Computed values

HSE run on ZrTiNi6 in Cmmm, #65 finished: average volume per atom = 12.1 A^3/atom
r²SCAN run on CrNiIr2 in Pmmm, #47 finished: average volume per atom = 12.9 A^3/atom
r²SCAN+rVV10 run on YZn3Co2 in Cmmm finished: average volume per atom = 15.1 A^3/atom
revPBE run on YTe3 in Cmcm, #63 (remark: it relaxed far from the starting structure) finished: average volume per atom = 38.4 A^3/atom
GGA-PBEsol run on PbGe3Si8 in P3m1, #156 finished: average volume per atom = 22.0 A^3/atom
r²SCAN run on Mn6Ru2C in I4/mmm, #139 finished: average volume per atom = 13.1 A^3/atom
GGA-PBEsol run on MgZn2O3 in P3m1, #156 finished: average volume per atom = 11.8 A^3/atom
r²SCAN+rVV10 run on In2TaNb2S6 in R32, #155 finished: average volume per atom = 21.6 A^3/atom
GGA-PBEsol run on WGe2 in I4/mmm, #139, (001)-plane biaxial strain: +2% finished: average volume per atom = 15.4 A^3/atom
r²SCAN run on Ta0.5Ti1.5AlC in P63/mmc, random alloy finished: average volume per atom = 13.9 A^3/atom
HSE06+D3 run on SbSeBr in P21/m finished: average volume per atom = 31.5 A^3/atom
LDA run on B8 AlP finished: average volume per atom = 15.7 A^3/atom
LDA run on Na3Br2Cl in Cmcm finished: average volume per atom = 22.9 A^3/atom
r²SCAN run on ZnO in P3m1, #156 finished: average volume per atom = 11.8 A^3/atom; vs lab value: ZnO (P63mc): volume 11.90 Å³/atom (293 K, diffraction)
r²SCAN+U run on Ni3Co3Te2O16 in Cm, #8 finished: average volume per atom = 10.3 A^3/atom
GGA-PBEsol run on CaTi2Ga4 in I4/mmm, #139 finished: average volume per atom = 17.3 A^3/atom
PET-OMat-S (machine-learned potential) run on MgFe2O3 in C2/m, #12, at 1.5 GPa (remark: not the ground state; doubtful) finished: average volume per atom = 10.2 A^3/atom
r²SCAN run on AgSb2As in P4mm, #99 finished: average volume per atom = 24.3 A^3/atom
r²SCAN run on Sc5Mg2Ni2Pd in P4/mbm finished: average volume per atom = 19.7 A^3/atom
r²SCAN run on InAl4SbAs4 in R3m finished: average volume per atom = 25.2 A^3/atom
PET-OMat-S (machine-learned potential) run on Pb3MgSnSe5 in R3m finished: average volume per atom = 27.8 A^3/atom
PET-OMat-S (machine-learned potential) run on Ca2NbN3 in C2/c, #15 finished: average volume per atom = 15.7 A^3/atom
r²SCAN+rVV10 run on KAgHg2Cl8 in P-1 finished: average volume per atom = 28.4 A^3/atom
r²SCAN run on Mg2NbPd8 in C2/m finished: average volume per atom = 15.3 A^3/atom
r²SCAN run on TiV2Cu in P4/nmm, #129 finished: average volume per atom = 13.9 A^3/atom
LDA run on Li2MgZnAs2 in P-4m2, #115 finished: average volume per atom = 17.6 A^3/atom
r²SCAN+U run on La4CoO8 in Cmmm, #65 finished: average volume per atom = 13.8 A^3/atom
r²SCAN run on MnRu2As in Fm-3m, #225 finished: average volume per atom = 13.5 A^3/atom
r²SCAN+rVV10 run on PdPtCl6 in C2/m, #12 finished: average volume per atom = 22.4 A^3/atom
r²SCAN run on BaMo2O5(SeO3)2 in Cmc21 finished: average volume per atom = 15.5 A^3/atom
r²SCAN+rVV10 run on Zr2S3Te in P3m1, #156 finished: average volume per atom = 24.8 A^3/atom
r²SCAN+D3(BJ) run on AlTe in F-43m, #216 finished: average volume per atom = 33.7 A^3/atom